silicon monoselenide [Cmc2$_{1}$, #36] | evGW0 from r2SCAN | lowest direct quasiparticle bandgap at the evGW₀ level: 1.54 eV
scheelite-type silver perrhenate | evGW0 from r2SCAN | lowest direct quasiparticle bandgap at the evGW₀ level: 4.78 eV
indium monosulfide [I4/mmm, #139] | evGW0 from r2SCAN | lowest direct quasiparticle bandgap at the evGW₀ level: 1.71 eV; vs expt.: InS (orthorhombic, Pnnm): smallest direct gap = 2.58 eV (single crystal, 10 K, optical absorption)
BeInAsTe [R3m, #160] | evGW0 from r2SCAN | lowest direct quasiparticle bandgap at the evGW₀ level: 1.91 eV